First-principles data

## B20 MnSi
MS2 results
volume: 11.3 Å^3/atom
experimental value: volume 11.82 Å³/atom (diffraction)

## rhombohedral LiFeAlH6 (R3)
r2SCAN meta-GGA results
volume: 7.6 Å^3/atom

## orthorhombic KCeCl3 (Pnma)
r2SCAN+U results
volume: 30.2 Å^3/atom

## hexagonal SrPtZn (P63/mmc)
SCAN results
volume: 23.0 Å^3/atom

## tetragonal BaCa2NP (P4/mmm)
SevenNet-l3i5 (machine-learned potential) results
volume: 25.2 Å^3/atom

## Au4Cd10As (R-3m)
r2SCAN meta-GGA results
volume: 23.1 Å^3/atom

## hexagonal Zr2Al3C4 (P63/mmc)
r2SCAN meta-GGA results
volume: 12.0 Å^3/atom

## orthorhombic RbHg2AlTe4 (I222)
PET-OMAD-S+D3(BJ) (machine-learned potential) results
remark: doubtful: it relaxed to a cell whose proportions differ from the given one's by over 8%
volume: 32.4 Å^3/atom

## trigonal Sb3AlN3P (P3m1)
r2SCAN meta-GGA results
remark: doubtful: two programs disagree under PBEsol
volume: 21.0 Å^3/atom

## orthorhombic La2YbPdPt2Sn3 (Amm2)
r2SCAN meta-GGA results
volume: 23.2 Å^3/atom

## tetragonal In3P2As (P-4m2), P-4m2-ordered, unlike-pair fraction 22%
DFT (PBEsol) results
volume: 26.2 Å^3/atom

## monoclinic Ba2PbSnSe3S (Pm), uniaxial [001] strain of +2%
PET-OMat-S (machine-learned potential) results
volume: 33.0 Å^3/atom

## rhombohedral ordered Hg0.8Zn0.2Se (R-3m)
DFT (PBEsol) results
volume: 22.0 Å^3/atom

## triclinic C9H15NOS (P-1)
r2SCAN+rVV10 results
volume: 8.4 Å^3/atom

## trigonal Rb3TlW2S8 (P-3m1)
r2SCAN+rVV10 results
volume: 31.4 Å^3/atom

## BaAg2SnS4 (I-42m)
HSE06 hybrid DFT results
volume: 25.3 Å^3/atom
experimental value: BaAg2SnS4 (I222): volume 24.78 Å³/atom (diffraction)